Simulation summary

DFT-HSE06 run on HfVNi2Ge4 [P4mm] finished: computed band gap = 0.00 eV
r2SCAN+U run on SrNiRuO6 [C2], (001) surface plane, top layer half a plane of Sr, then 3 O finished: moment within spheres of topmost atoms (Ru) = 0.90 μB
r2SCAN with HSE06 band edges run on hexagonal tungsten disilicide [P6_222], point defect V_Si, optimal growth conditions for forming the defect (remark: further charges may be stable) finished: formation energy with Fermi level at valence band top (charge -4) = 0.07 eV
DFT-r2SCAN run on ZnBe2F6 [C2/c] finished: computed band gap = 6.70 eV
DFT-r2SCAN run on Hf3Cu4Ge2 [P-62m] finished: mean phonon frequency (Hf) = 117 cm-1, mean phonon frequency (Cu) = 169 cm-1, mean phonon frequency (Ge) = 206 cm-1
DFT-r2SCAN run on ZrNb(PO4)3 [R3c] (remark: without LO-TO splitting) finished: top optical phonon = 1287 cm-1
DFT-r2SCAN run on ScTi2Ni2 [P4/mbm] finished: interband ε2 (3 eV) = 18, interband ε2 (5 eV) = 8.1
DFT-r2SCAN run on Sr2ZnTeO6 [C2/m] finished: mean electron mass = 0.37 m_e
DFT-PBEsol run on Cs2LaBiS4 [P2/m], on the lattice of Rb2LaBiS4 finished: static permittivity = 23.2
PET-OMat-S (machine-learned potential) run on LaSc2In3N6 [P3m1] finished: volume = 13.3 Å³/atom
r2SCAN with HSE06 band edges run on zinc-blende Ge0.5Si0.5, point defect La_Si finished: unpaired electrons (charge +1) = 0.00, unpaired electrons (charge 0) = 1, unpaired electrons (charge -1) = 0.00
r2SCAN+DMFT on the frontier bands at 600 K run on AcRuO3 [Pm-3m], bands: r2scan, kelvin: 600 finished: instantaneous local moment along one axis by DMFT on the frontier bands = 1.01 μB
rVV10 run on hafnium nitride [P6_3/mmc] finished: volume = 12.0 Å³/atom; vs observed: HfN (Fm-3m): volume = 11.53 Å³/atom (diffraction)
DFT-r2SCAN run on ScTiMo2C3 [Cm] finished: interband ε2 (3 eV) = 14, interband ε2 (5 eV) = 11
r2SCAN+rVV10 run on C11H18O3S2 [C2] finished: elastic constant (C44) = 4.4 GPa, elastic constant (C55) = 6.2 GPa, elastic constant (C66) = 4.0 GPa, elastic constant (C15) = 1.4 GPa, elastic constant (C25) = -2.5 GPa, elastic constant (C35) = 0.5 GPa
Stillinger-Weber (force field) run on ordered CdS0.75Te0.25 [Cm] finished: volume = 26.9 Å³/atom